Si<sub>6</sub>S<sub>5</sub> (C2/m) by PET-OMat-S (machine-learned potential) → cell volume per atom 23.4 Å3/atom
SrNiOsO6 (P312) by r2SCAN+U → cell volume per atom 13.6 Å3/atom
CaNiAl4 (Cmcm) by r2SCAN meta-GGA → cell volume per atom 17.4 Å3/atom
BBi (P63mc) by r2SCAN+rVV10 → cell volume per atom 20.4 Å3/atom
Nb<sub>2</sub>NiO<sub>6</sub> (Pbcn) by GGA-PBEsol → cell volume per atom 10.9 Å3/atom [experimental value: volume 11.16 Å³/atom (diffraction)]
GaCuOS (P2<sub>1</sub>/c) by r2SCAN meta-GGA → cell volume per atom 16.8 Å3/atom
BaMnN3 (Cmcm) by HISS+SOC → cell volume per atom 14.4 Å3/atom
Al<sub>8</sub>GaAg<sub>4</sub> (Pm) by r2SCAN meta-GGA → cell volume per atom 17.0 Å3/atom
SnOS (R-3m) by r2SCAN+rVV10 → cell volume per atom 17.0 Å3/atom
Ni<sub>3</sub>Pt<sub>3</sub>Co<sub>2</sub> (Pm) by GGA-PBEsol → cell volume per atom 12.3 Å3/atom
Ge<sub>3</sub>SnSe<sub>2</sub>Te<sub>2</sub> (P4mm), +0.8% uniaxial strain along [110] by PET-OMat-S (machine-learned potential) → cell volume per atom 27.2 Å3/atom
MgSrCs<sub>2</sub>F<sub>6</sub> (Pm-3m) by r2SCAN+rVV10 → cell volume per atom 17.8 Å3/atom
Ti<sub>2</sub>Ba<sub>3</sub>O<sub>7</sub> (Fmm2), at 5 GPa by rigid-ion Morse (force field) → cell volume per atom 13.8 Å3/atom
MnGaSi (I4/mmm) by r2SCAN meta-GGA → cell volume per atom 13.2 Å3/atom
Cu<sub>2</sub>AsPS<sub>2</sub> (P3<sub>1</sub>) by r2SCAN meta-GGA → cell volume per atom 18.1 Å3/atom
Hg4ZnS4Se (R3m) by r2SCAN meta-GGA → cell volume per atom 25.3 Å3/atom
Ni<sub>8</sub>FeMn (P4/m) by r2SCAN meta-GGA → cell volume per atom 10.9 Å3/atom
AgCu2Al4 (R-3m) by GGA-PBEsol → cell volume per atom 16.3 Å3/atom
Hf<sub>5</sub>C<sub>3</sub>Te (P-62m) by r2SCAN meta-GGA → cell volume per atom 15.9 Å3/atom
NiPdGe (P4/nmm), +1.5% uniaxial strain along [110] by DFT-LDA → cell volume per atom 13.1 Å3/atom
Sn<sub>3</sub>Sr<sub>4</sub>Si (Pmm2) by r2SCAN meta-GGA → cell volume per atom 33.2 Å3/atom
SnNi<sub>2</sub>Cd<sub>2</sub>SbO<sub>8</sub> (P2/m) by r2SCAN meta-GGA → cell volume per atom 12.8 Å3/atom
HgIn4P4Se (R3m) by r2SCAN meta-GGA → cell volume per atom 26.4 Å3/atom
Sr2NiAl4Ge2 (I4/mmm) by r2SCAN meta-GGA → cell volume per atom 20.6 Å3/atom
Li2BeTc4N8 (R-3m) by r2SCANh → cell volume per atom 9.2 Å3/atom
Al<sub>5</sub>Ag<sub>4</sub> (P-1) by GGA-PBEsol → cell volume per atom 16.2 Å3/atom
InNi<sub>4</sub> (Imma) by GGA-PBEsol → cell volume per atom 12.2 Å3/atom
Co<sub>5</sub>Ta (Cmmm) by r2SCAN+rVV10 → cell volume per atom 11.5 Å3/atom
AuIr<sub>2</sub>ScB<sub>2</sub> (Cmmm) by r2SCAN+D3(BJ)-ATM → cell volume per atom 13.5 Å3/atom
NiAgCu2 (P4mm) by GGA-PBEsol → cell volume per atom 12.4 Å3/atom
NaGaTe2 (I4/mcm) by r2SCAN+rVV10 → cell volume per atom 28.3 Å3/atom
MnC10O2N8H8 (P-1) by r2SCAN+rVV10 → cell volume per atom 10.6 Å3/atom [experimental value: volume 11.47 Å³/atom (293 K, diffraction)]